Computed values

compound & symmetry & system & functional & result & experiment \\
\hline
Ce2CuO4 & #139 & - & DFT-PBEsol & unit-cell parameter a 3.919 Å; lattice parameter c 11.77 Å; crystallographic density D_x 7.495 g/cm^3; mean nearest-neighbour distance 2.170 Å & - \\
γ-ZrH & - & Hf incorporated on the Zr sublattice, 6.25% Hf & DFT (r2SCAN) & unit-cell parameter a 3.243 Å; lattice parameter c 4.964 Å; mean dopant-site bond length (CN = 4) 2.016 Å; relative change in mean atomic volume -0.503 % & - \\
ScPt5Sb & #123 & at 4.5 GPa & DFT (r2SCAN) & unit-cell parameter a 3.991 Å; lattice parameter c 7.433 Å; crystallographic density D_x 16.02 g/cm^3; mean nearest-neighbour distance 2.701 Å; minimum first-shell coordination distance d_min of Sc 2.791 Å; longest Sc bond length in the first coordination shell 2.822 Å & - \\
RbGaHf2O6 & P4/mmm & +3% biaxial strain in the (110) plane & DFT (r2SCAN) & unit-cell parameter a 6.012 Å; lattice parameter c 4.164 Å; crystallographic density D_x 6.716 g/cm^3; mean nearest-neighbour distance 2.091 Å; minimum first-shell coordination distance d_min of Ga 1.896 Å; longest Ga bond length in the first coordination shell 1.941 Å & - \\
NbRu2Al & Fm-3m & - & DFT (r2SCAN) & unit-cell parameter a 6.155 Å; crystallographic density D_x 9.173 g/cm^3; mean nearest-neighbour distance 2.665 Å & a = 6.15 Å (295 K, powder X-ray diffraction) \\
AgInSn & C2/m & +1% uniaxial strain along [001] & DFT (r2SCAN) & unit-cell parameter a 7.858 Å; b 4.529 Å; lattice parameter c 8.792 Å; crystallographic density D_x 7.611 g/cm^3; mean nearest-neighbour distance 2.835 Å; minimum first-shell coordination distance d_min of Ag 2.802 Å & - \\
CsCuF3 & #127 & - & DFT (r2SCAN) & unit-cell parameter a 6.398 Å; lattice parameter c 3.971 Å; crystallographic density D_x 5.178 g/cm^3; mean nearest-neighbour distance 2.119 Å; closest atom–atom distance 1.857 Å & - \\
FeB-type MnB & Pnma & - & RPBE & unit-cell parameter a 5.495 Å; b 2.997 Å; lattice parameter c 4.141 Å & a = 5.58, b = 2.98, c = 4.15 Å (room-temperature XRD, on the paper's own axes) \\